Simulation summary

compound; symmetry; system; method; remark; result; expt.
tetragonal silicon disulfide; I-42d; neutral vacancy on the silicon sublattice; r2SCAN+rVV10; -; M_tot(with vacancy) − M_tot(pristine) 0.00 μ_B; -
Pd7 Ti1; Fm-3m; -; GFN1-xTB (tight binding); -; minimum optical phonon frequency ω_min at the Γ point (imaginary modes negative) 40.96 cm⁻¹; -
C20H44Li2N4; P-1; O on N's site, site 2i at 0.11 0.59 0.21; HSE06; -; "charge-state transition level (+/0) referenced to the VBM 1.68 eV; charge-state transition level (+/0) under the CBM 2.65 eV; charge-state transition level (0/-) referenced to the VBM 2.79 eV; charge-state transition level (0/-) under the CBM 1.55 eV"; -
Ag1 Pd1 Rh2 Sc4; R-3m; -; r²SCAN; -; "avg. Bader charge (Sc) 1.57 e; avg. Bader charge (Rh) -1.82 e; avg. Bader charge (Pd) -1.52 e; avg. Bader charge (Ag) -1.14 e"; -
praseodymium calcium oxyborate (Ca4PrO(BO3)3); Cm; -; r²SCAN; -; "m*h,b 2.0 mₑ; hole effective mass mh* at 16° to the [101] axis 2.2 mₑ; hole effective mass mh* at 27° to the [10−1] axis 7.7 mₑ"; -
CaMg2Zn; P4/nmm; -; r²SCAN; -; "abs. cross section per particle volume (small sphere in water, 400–700 nm) 19 μm²/μm³; abs. cross section per particle volume (small sphere in water, 700–1350 nm) 2.8 μm²/μm³"; -
As4 Ga1 Si1 Zn2; I-42m; -; r²SCAN; -; "As quadrupolar coupling constant CQ (absolute value) 66.8 MHz; maximum arsenic nuclear quadrupole resonance (NQR) frequency 33.4 MHz"; -
Ca5 O6 Sr1; C2/m; vacancy on the calcium sublattice, site 4g at 0 0.33 0; r2SCAN with HSE06 band edges; -; "no-phonon line energy for electron trapping by the defect in charge state -1 3.80 eV; lattice relaxation energy for electron capture by the -1 charge state 0.86 eV; mean phonon energy ħω for electron capture at q = -1 49 meV; lower bound on the HR factor for electron capture at charge -1 17.6; classical ΔEb for nonradiative electron capture at charge -1 2.53 eV; vertical emission energy for radiative electron capture by the -1 state 2.94 eV"; -
a-YZrLaOx (Y:Zr:La = 62:23:15); -; -; r2SCAN+rVV10; a learned potential made the glass; "mass density 5.307 g/cc; tensile modulus 116.659 GPa; average cation coordination number 6.252; average bond length 2.278 Å; per-atom formation energy -3.772 eV per atom"; -
TiPt2In; P4/mmm; on the lattice of ScPt2In; SOGGA; -; minimum optical phonon frequency ω_min at the Γ point (imaginary modes negative) 76.64 cm⁻¹; -
Ba2Ca3Ge; R-3m; -; WC; doubtful: the average over energy may be far from the value at the Fermi level itself, and can even change the other way; near-Fermi-level density of states (DOS, window half-width ≈ 0.2 eV) 1.014 states/eV per atom; -
As1 Cl12 La7; R-3; -; r2SCAN+rVV10; -; volume per atom 31 A^3/atom; -
Au1 Ba1 La1 Se3; Cmcm; -; r2SCAN and r2SCAN+rVV10; -; "electronic contribution to the dielectric constant 7.15; lattice contribution to the permittivity ε_latt 9.21; RI 2.67; birefringence Δn 0.181; below-gap reflectance 0.208; αe 27.1 Å³ per formula unit"; -
Eu1 Ge2 O7 Th1; C2; -; HSE06; -; calculated band gap 1.6 eV; -
Bi1 F1 S2 Sr1; P4/nmm; hydrogen in an interstitial position; HSE06; By its imaginary polar vibration the perfect crystal would distort at 0 K, and these numbers are for the undistorted form; "charge-state transition level (+/0) referenced to the VBM 1.22 eV; charge-state transition level (+/0) under the CBM 0.00 eV"; -
Ag1 Sb1 Se3 Sr1; P21/m; -; r2SCAN+rVV10; -; "ΔE_hull 56 meV/atom; cohesive energy 3.57 eV per atom; ρ 5.86 g/cc; ΔHf (incl. SOC) -0.894 eV per atom"; -
Ce2Hf2O5Se2; I4/mmm; -; r2SCAN shifted to the HSE06 gap; -; "calculated absorption onset energy minus bandgap 0.00 eV; photon energy hν at the 10 per micron onset of direct absorption 4.48 eV; direct absorption coefficient at 589 nm 0.00 per μm; photovoltaic efficiency limit of a 0.5 μm film from direct optical transitions 13.5 %"; -
MoW3; Fm-3m; -; SG4; -; "near-Fermi-level density of states (DOS, window half-width ≈ 0.4 eV) 0.508 states/eV per atom; VRH shear modulus G 151.8 GPa; Young's modulus (Voigt–Reuss–Hill average) 392.5 GPa; ΔH_mix from the Im-3m end members Mo and W -5.024 meV/atom; Hill-averaged Poisson ratio 0.293; longitudinal wave speed cL in a polycrystal 5.493 km/s"; -
zinc-blende GaAs; F-43m; Fe on Ga's site; r2SCAN with HSE06 band edges; -; "no-phonon line energy for electron trapping by the defect in charge state 0 0.70 eV; lattice relaxation energy for electron capture by the 0 charge state 0.12 eV; mean phonon energy ħω for electron capture at q = 0 26 meV; lower bound on the HR factor for electron capture at charge 0 4.7; classical ΔEb for nonradiative electron capture at charge 0 0.67 eV; vertical emission energy for radiative electron capture by the 0 state 0.57 eV"; -
AgCuGa2; I-4m2; -; GGA-PBEsol; without LO-TO splitting; maximum zone-center phonon frequency (no LO-TO splitting) 181 cm⁻¹; -
α-germanium monotelluride; R3m; -; r2SCAN+rVV10 shifted to the HSE06 gap; -; "long-wavelength refractive index 5.77; electronic contribution to the dielectric constant 33.3; RI at 589 nm 5.84; double refraction at long wavelengths 0.554; optical birefringence at 589 nm 0.500; photon energy hν at the 1 per micron onset of direct absorption 0.98 eV"; refractive index 6 (distorted rock-salt, electronic part, low-frequency (long-wavelength) limit), electronic permittivity 35 (2e+20 carriers per cm³)
β-magnesium orthosilicate; -; -; r²SCAN; -; "B/G 1.49; longitudinal acoustic velocity 9.68 km/s; S-wave velocity VS 5.76 km/s; vm 6.37 km/s; Debye temperature TD 893 K; minimum lattice thermal conductivity 2.6 W/(m·K)"; "longitudinal speed of sound 9.55 km/s (β, polycrystal, 298 K, ultrasonic), transverse speed of sound 5.73 km/s (single crystal, VRH average of single-crystal elastic constants), Debye temperature 888 K (β-phase, 298 K, from elastic constants, from room-temperature elastic moduli); Mg2SiO4 (Pnma): mean speed of sound 5.553 km/s (measured elastic constants)"
BaHfS3; Cmcm; -; GGA-PBEsol; doubtful; hole effective mass mh* harmonically averaged over directions 0.438 mₑ; -
indium oxychloride (InOCl); Pmmn; -; r2SCAN+rVV10; -; "area-normalized exfoliation energy 13.2 meV/Å²; per-atom exfoliation energy 32 meV/atom; ionization potential (IP) of the isolated layer 8.07 eV; monolayer EA 4.68 eV"; -
Ag1 Ga1 Se4 Zn2; Pm; hole carriers; r2SCAN with spin–orbit coupling; The undoped crystal's own electrons and holes change the coefficient by 10 μV/K or more up to 10¹⁹ per cm³ at 300 K, up to 10²⁰ at 600 K and up to 10²⁰ at 900 K, and the second set's often at heavier doping and lower temperature too. Those values, of which some even have their sign reversed, hang on the gap, and on giving electrons and holes the same relaxation time. r2SCAN usually makes a gap too narrow. HSE06 gives these bands a gap of 0.53 eV; "Seebeck coefficient at 900 K and a carrier concentration of 1e+18 cm⁻³ -61 uV/K; Seebeck coefficient at 900 K and a carrier concentration of 1e+19 cm⁻³ -34 uV/K; Seebeck coefficient at 900 K and a carrier concentration of 1e+20 cm⁻³ 152 uV/K; Seebeck coefficient at 900 K and a carrier concentration of 1e+21 cm⁻³ 97 uV/K"; -
Li1 S6 Tl3 Zr2; C2/m; -; r²SCAN; -; conduction-band effective mass 1.30 mₑ; -
Mg1 Pa2 S5; Pbam; -; r²SCAN; -; magnitude of the spin contribution to the protactinium magnetic moment in the presence of SOC 0.56 μ_B; -
Al3 Cu1 La3 Sn2; P-62m; -; r²SCAN; -; volume per atom 25 A^3/atom; -
wurtzite InN; P63mc; self-trapped electron; r²SCAN; no self-trapped carrier was found; trapping energy E_trap 0.00 eV; -
Cu1 Ho2 K1 Se4; Cmcm; -; r2SCAN+rVV10; -; ΔEf -1.8 eV per atom; -
MoP; P-6m2; +4.5% shear strain between [0001] and [11-20]; PBEsol+DMFT; -; "largest lasting magnetic moment of any d shell in the paramagnetic regime 0.043 μ_B; largest instantaneous d-electron local moment 1.716 μ_B; quasiparticle mass enhancement factor m*/mb 1.092"; -
Ga2 N1 Ti6; I4/mmm; -; r²SCAN; -; "mean Ti Bader volume 12.5 Å³; mean Ga Bader volume 23.5 Å³; mean N Bader volume 11.5 Å³"; -